## sinoite (disilicon dinitride oxide) (Si2ON2)
DFT-r2SCAN results
equilibrium volume at 300 K: 11.96 Å3/atom
density ρ at T = 300 K: 2.78 g/cc
bulk modulus without zero-point or thermal effects: 136 GPa
bulk modulus K at T = 0 K: 140 GPa
bulk modulus K at T = 300 K: 140 GPa
heat capacity C_p at 300 K: 68.0 J/(mol K)
lab value: volume 11.81 Å³/atom (diffraction), density 2.81 g/cm³ (orthorhombic, theoretical (full) density)

## Ge₃V₅ [P6₃/mcm]
DFT-r2SCAN results
phonon entropy S_ph(50 K): 12.0 J/(mol K)
phonon entropy S_ph(100 K): 54.4 J/(mol K)
phonon entropy S_ph(200 K): 146.4 J/(mol K)
phonon entropy S_ph(298 K): 214.4 J/(mol K)
phonon entropy S_ph(600 K): 347.2 J/(mol K)
phonon entropy S_ph(1000 K): 447.2 J/(mol K)

## alpha-rhombohedral boron (B), P = 5 GPa
DFT-r2SCAN results
lowest optical phonon frequency at Γ (imaginary shown as negative): 496.9 1/cm
isotropically averaged linear thermal expansion coefficient (TEC) at 300 K: 3.117 10⁻⁶/K
in-plane (⊥ c) coefficient of linear thermal expansion at 300 K: 3.358 10⁻⁶/K
α_c at 300 K: 2.635 10⁻⁶/K
Grüneisen constant γ at 300 K: 0.887
heat capacity at constant pressure (300 K): 10.53 J/(mol K)
lab value: B (phase not stated) at ambient pressure: linear thermal expansion coefficient 5 10⁻⁶/K (296 K, boron fibre, density 2.4 g/cm3), linear thermal expansion coefficient 5 10⁻⁶/K (273 to 373 K), heat capacity 2.65 cal/(mol K) (298.16 K, crystalline boron); B (β, R-3m) at ambient pressure: linear thermal expansion coefficient 5 10⁻⁶/K (273 to 373 K), Grüneisen parameter 1 (high-temperature limit, thermal expansion data)

## Mg(OH)F [Pnma]
DFT-r2SCAN results
constant-volume heat capacity (Cv, 50 K): 4.4 J/(mol K)
constant-volume heat capacity (Cv, 100 K): 20.8 J/(mol K)
constant-volume heat capacity (Cv, 200 K): 50.4 J/(mol K)
constant-volume heat capacity (Cv, 298 K): 66.4 J/(mol K)
constant-volume heat capacity (Cv, 600 K): 83.6 J/(mol K)
constant-volume heat capacity (Cv, 1000 K): 89.6 J/(mol K)

## CaCd2La [Fm-3m]
DFT-r2SCAN results
lowest optical phonon frequency at Γ (imaginary shown as negative): 71.52 1/cm
isotropically averaged linear thermal expansion coefficient (TEC) at 300 K: 14.62 10⁻⁶/K
Grüneisen constant γ at 300 K: 1.335
heat capacity at constant pressure (300 K): 101.28 J/(mol K)
absolute entropy at 298.15 K: 189.36 J/(mol K)

## K3Hg2IrO6 [C2/m]
DFT-r2SCAN results
ΔE_hull: 39 meV/atom
energy of cohesion: 3.34 eV per atom
N(E_F): 0.05 per eV per atom
bare Sommerfeld coefficient: 1.4 mJ/(mol K²)
theoretical density: 7.39 g/cc
ΔH_f (incl. SOC): -1.042 eV per atom

## Ge₃Ta₅ [I4/mcm]
DFT-r2SCAN results
constant-volume heat capacity (Cv, 50 K): 56.0 J/(mol K)
constant-volume heat capacity (Cv, 100 K): 126.4 J/(mol K)
constant-volume heat capacity (Cv, 200 K): 174.4 J/(mol K)
constant-volume heat capacity (Cv, 298 K): 187.2 J/(mol K)
constant-volume heat capacity (Cv, 600 K): 196.8 J/(mol K)
constant-volume heat capacity (Cv, 1000 K): 198.4 J/(mol K)

## Ge₄Y₂Zn₃ [Cmce]
DFT-r2SCAN results
ΔE_hull: 102 meV/atom
energy of cohesion: 3.56 eV per atom
N(E_F): 0.31 per eV per atom
bare Sommerfeld coefficient: 6.66 mJ/(mol K²)
theoretical density: 6.55 g/cc

## B2 CoHf
DFT-r2SCAN results
ΔE_hull: 0.0 meV/atom
energy of cohesion: 5.96 eV per atom
N(E_F): 0.38 per eV per atom
bare Sommerfeld coefficient: 1.78 mJ/(mol K²)
theoretical density: 12.39 g/cc
ΔH_f (incl. SOC): -0.423 eV per atom
lab value: formation enthalpy -85.7 kJ/mol (by direct synthesis calorimetry)

## Au4Al [P213]
DFT-r2SCAN results
ΔE_hull: 0.0 meV/atom
energy of cohesion: 3.67 eV per atom
N(E_F): 0.28 per eV per atom
bare Sommerfeld coefficient: 3.30 mJ/(mol K²)
theoretical density: 15.93 g/cc
ΔH_f (incl. SOC): -0.222 eV per atom
lab value: Au4Al (cubic): density 16.38 g/cm³ (X-ray density from lattice constant)

## CCdMnSc₂ [P4/mmm], cell parameters taken from Sc₂MnAuC
PBEsol+DMFT results
electronic specific-heat coefficient γ: 24.180 mJ/(mol K²)

## Co₇Ni₃ [C2/m]
PBEsol+DMFT results
electronic specific-heat coefficient γ: 208.6 mJ/(mol K²)